HoPO4 [I41/amd]; MS2; c33: 379 GPa; c44: 75.0 GPa; c66: 19.7 GPa
TiSi2-type TiGe₂, ε_biax = -0.5% in the (010) plane; r2SCAN meta-GGA; cell volume per atom: 16 Å³/atom; vs expt.: unstrained TiGe2 (Fddd): volume 15.97 Å³/atom (diffraction)
BaSr3Ag4 [Pm]; r2SCAN meta-GGA; plasma energy: 3.15 eV; vF,rms: 4.73 ×10⁵ m/s; bulk resistivity × electron mean free path: 24.6 ×10⁻¹⁶ Ω m²; min. plasma freq.: 2.60 eV; max. plasma freq.: 3.49 eV; ρ0λ along the best axis: 20.9 ×10⁻¹⁶ Ω m²
RbSbBrF3 [P-1]; r2SCAN with spin–orbit coupling; valence-band spin splitting Δv: 0.00 meV; linear spin-splitting coefficient for holes: 0.00 eV Å; spin splitting of the conduction band: 0.00 meV; conduction band spin splitting parameter αc: 0.00 eV Å
rhombohedral Al₅Ga₃P₇As [R3m], (0001) biaxial strain, ε∥ = +1.5%, ε⊥ = 0; DFT (PBEsol) (remark: doubtful); average electron effective mass: 0.37 m₀
tetragonal TlSe, using the r2SCAN-rVV10 relaxed structure; evGW0; calculated band-gap energy: 0.8 eV; vs expt.: band gap 0.74 eV (298 K)
r-BN, free carriers (electrons); r2SCAN with spin–orbit coupling; maximum PF/τ at 300 K: 18 ×10¹⁰ W/(m K² s); maximum PF/τ at 600 K: 51 ×10¹⁰ W/(m K² s); maximum PF/τ at 900 K: 97 ×10¹⁰ W/(m K² s)
triclinic Al₂CdZnBr₈ [P1]; rVV10; frequency of the lowest Γ-point optical mode (negative values denote imaginary frequencies): 28.42 cm-1
C8H12Cl4N4O2V2 [P-1], at 2 GPa; r2SCAN+D3(BJ); maximum local spin moment: 0.730 Bohr magnetons
trigonal GaBaSiH [P3m1]; r2SCAN shifted to the HSE06 gap; static index of refraction (electronic only): 3.58; electronic part of the relative permittivity (εel): 12.8; index of refraction at 589 nm: 4.34; static electronic birefringence: 0.465; double refraction for 589 nm light: 0.846; photon energy at which the direct absorption coefficient reaches 1 μm⁻¹: 1.54 eV
orthorhombic LaAsS [Pnma], single tin impurity atom; r2SCAN meta-GGA (remark: it replaces As); enthalpy of solution at saturation: 0.59 eV; relaxation volume ΔV_rel: 8.8 Å³ per solute atom; impurity moment μ_imp: 0.2 Bohr magnetons
monoclinic UYTl₂S₄ [P2/m]; r2SCAN+rVV10; average Bader volume per Tl atom: 29.9 Å^3; average Bader volume per Y atom: 14.7 Å^3; average Bader volume per U atom: 20.9 Å^3; average Bader volume per S atom: 29.0 Å^3
rhombohedral FeLa₂LiO₆ [R3̄]; r2SCAN meta-GGA (remark: not the ground state); cell volume per atom: 11 Å³/atom
orthorhombic AlPd₂ [Pnma]; r2SCAN meta-GGA; Pd 4d electron count per atom (filled states): 9.4; band center ε_4d − EF of occupied Pd states: -3.34 eV; Al 3p electron count per atom (filled states): 2.0; band center ε_3p − EF of occupied Al states: -3.93 eV
hexagonal In₉Pd₂Ba [P6/mmm]; r2SCAN meta-GGA; reflectance (λ = 450 nm): 74 %; reflectance (λ = 550 nm): 74 %; reflectance (λ = 633 nm): 74 %; reflectance (λ = 650 nm): 75 %
NaCu2AsS4 [I-42m]; r2SCAN shifted to the HSE06 gap; static index of refraction (electronic only): 2.68; electronic part of the relative permittivity (εel): 7.18; index of refraction at 589 nm: 3.36; static electronic birefringence: 0.036; double refraction for 589 nm light: 0.020; photon energy at which the direct absorption coefficient reaches 1 μm⁻¹: 2.04 eV
Ru3Al2B2 [Cmmm]; r2SCAN meta-GGA; plasma frequency along the a axis: 4.2 eV; ħω_p,b: 3.2 eV; c-axis plasma frequency: 4.5 eV
cubic InBr [Fm3̄m]; DFT (PBEsol) (remark: without LO-TO splitting); highest optical phonon frequency at Γ: 58 cm-1
TiVRu2 [P4/mmm]; r2SCAN meta-GGA; minimum Ti–Ru interatomic distance: 2.62 angstrom; minimum V–Ru interatomic distance: 2.62 angstrom
monoclinic Ag₂Ba₂F₇ [C2/m]; r2SCAN with spin–orbit coupling; spin-only saturation magnetization μ₀M_s: 0.06 T
hexagonal MoNbSi [P6̄2m]; r2SCAN meta-GGA; reflectance (λ = 450 nm): 56 %; reflectance (λ = 550 nm): 59 %; reflectance (λ = 633 nm): 57 %; reflectance (λ = 650 nm): 57 %
tetragonal BiSn₃Rh₄Ba₂ [P4̄m2]; r2SCAN meta-GGA; Ba-5d N(EF) per eV per Ba atom: 0.44; Rh-4d N(EF) per eV per Rh atom: 0.68; Sn-5s N(EF) per eV per Sn atom: 0.059; Sn-5p N(EF) per eV per Sn atom: 0.41; Bi-6s N(EF) per eV per Bi atom: 0.040; Bi-6p N(EF) per eV per Bi atom: 0.56
LaPd5Ge2 [Immm]; r2SCAN meta-GGA; principal EFG component Vzz at the La site: -6.21 ×10²¹ V/m²; (Vxx − Vyy)/Vzz at the La site: 0.08; La quadrupolar coupling constant CQ (absolute value): 30.9 MHz; highest nuclear quadrupole resonance frequency of lanthanum: 6.63 MHz; principal EFG component Vzz at the Ge site: 8.07 ×10²¹ V/m²; (Vxx − Vyy)/Vzz at the Ge site: 0.28
orthorhombic NbCrO₄ [Pbcn]; r2SCAN+U; E_hull: 0.0 meV per atom; density ρ: 5.46 g cm⁻³
triclinic Mo₂La₅O₁₂ [P1]; r2SCAN+U; E_hull: 0.0 meV per atom; density ρ: 6.07 g cm⁻³
PtS [P42/m], holes; HSE06 with spin–orbit coupling; maximum PF/τ at 300 K: 36 ×10¹⁰ W/(m K² s); maximum PF/τ at 600 K: 64 ×10¹⁰ W/(m K² s); maximum PF/τ at 900 K: 77 ×10¹⁰ W/(m K² s)
monoclinic U₂LaNa₃N₆ [C2/m]; r2SCAN meta-GGA; calculated minimum direct energy gap: 1.04 eV; calculated energy gap including spin-orbit interaction: 0.82 eV
triclinic BiSrBaSbO₆ [P1̄]; r2SCAN meta-GGA; conduction-band density-of-states effective mass: 0.42 m₀; effective DOS Nc (T = 300 K): 6.8e+18 cm⁻³; energy separation between the two lowest conduction bands: 0.10 eV; mh: 0.92 m₀; valence-band density-of-states effective mass: 1.3 m₀; effective density of states in the valence band at 300 K: 3.6e+19 cm⁻³
cubic GaPdMgSc [F4̄3m]; r2SCAN meta-GGA; D(EF): 0.51 per eV per atom
melt-quenched amorphous GeSbTeS (atomic ratio Ge:Sb:Te:S = 5:13:76:6); r2SCAN+rVV10 (remark: a learned potential made the glass; this method failed its lab check; its conductivities tend to be low); Allen–Feldman thermal conductivity κAF at 300 K: 0.145 W/m·K; thermal diffusivity at 300 K: 0.126 mm²/s
orthorhombic K₃ErSi₃O₁₀H₂ [Pnma], K(Er) defect; r2SCAN with HSE06 band edges (remark: further charges may be stable); zero-phonon line for electron capture in charge state -1: 3.61 eV; relaxation energy E_rel (electron capture, initial charge -1): 1.40 eV; average phonon energy ⟨ħω⟩ for electron trapping at a defect of charge -1: 84 meV; classical electron capture barrier for charge state -1: 0.88 eV; free-to-bound emission peak (radiative electron capture, initial q = -1): 2.21 eV; emission FWHM at 300 K for electron capture in charge state -1: 0.84 eV
triclinic TaSn₂YN₄ [P1]; r2SCAN+rVV10; energy relative to competing phases: 102 meV per atom